Computed values

IrSn4 (space group I41/acd) was studied in DFT-r2SCAN, where its E_hull equals 29 meV per atom, its E_coh equals 4.18 eV per atom, its total density of states (TDOS) at E_F equals 0.33 per eV per atom, its bare linear specific-heat coefficient γ_b equals 3.90 mJ/(mol K²), its crystal density equals 9.55 g/cm^3 and its formation energy E_f calculated with spin–orbit coupling (SOC) equals -0.139 eV per atom. Experiment gives it a Sommerfeld coefficient of 5.5 mJ/(mol K²) (below 2.5 K, by specific heat, on a single crystal). VFeSi (space group Pnma) was studied in DFT-r2SCAN, where its E_hull equals 18 meV per atom, its E_coh equals 5.09 eV per atom, its total density of states (TDOS) at E_F equals 0.52 per eV per atom, its bare linear specific-heat coefficient γ_b equals 3.66 mJ/(mol K²) and its crystal density equals 6.03 g/cm^3. Within DFT-r2SCAN, CoNi2 (space group C2/m, #12) is found to have an E_hull of 24 meV per atom, an E_coh of 4.67 eV per atom, a total density of states (TDOS) at E_F of 0.96 per eV per atom, a bare linear specific-heat coefficient γ_b of 6.78 mJ/(mol K²) and a crystal density of 9.23 g/cm^3. V5Ni4Pd (space group P4/mmm) was studied in DFT-r2SCAN, where its E_hull equals 51 meV per atom, its E_coh equals 4.77 eV per atom, its total density of states (TDOS) at E_F equals 0.81 per eV per atom, its bare linear specific-heat coefficient γ_b equals 19.2 mJ/(mol K²) and its crystal density equals 8.12 g/cm^3. Within DFT-r2SCAN, Ni9Ga2Sb (space group P4/mmm, #123) is found to have an E_hull of 4 meV per atom, an E_coh of 4.40 eV per atom, a total density of states (TDOS) at E_F of 0.46 per eV per atom, a bare linear specific-heat coefficient γ_b of 13.1 mJ/(mol K²), a crystal density of 9.45 g/cm^3 and a formation energy E_f calculated with spin–orbit coupling (SOC) of -0.223 eV per atom. Within DFT-r2SCAN, La4Co7Ge6 (space group Im-3m, #229) is found to have an E_hull of 192 meV per atom, an E_coh of 4.59 eV per atom, a total density of states (TDOS) at E_F of 0.45 per eV per atom, a bare linear specific-heat coefficient γ_b of 18.0 mJ/(mol K²) and a crystal density of 7.61 g/cm^3. PdSbTe (space group P2_13, #198) was studied in DFT-r2SCAN, where its E_hull equals 0.0 meV per atom, its E_coh equals 3.35 eV per atom, its total density of states (TDOS) at E_F equals 0.44 per eV per atom, its bare linear specific-heat coefficient γ_b equals 3.15 mJ/(mol K²), its crystal density equals 8.18 g/cm^3 and its formation energy E_f calculated with spin–orbit coupling (SOC) equals -0.366 eV per atom. Co5CuAl6 (space group Cmmm, #65) was studied in DFT-r2SCAN, where its E_hull equals 17 meV per atom, its E_coh equals 4.57 eV per atom, its total density of states (TDOS) at E_F equals 0.30 per eV per atom, its bare linear specific-heat coefficient γ_b equals 8.4 mJ/(mol K²) and its crystal density equals 6.14 g/cm^3.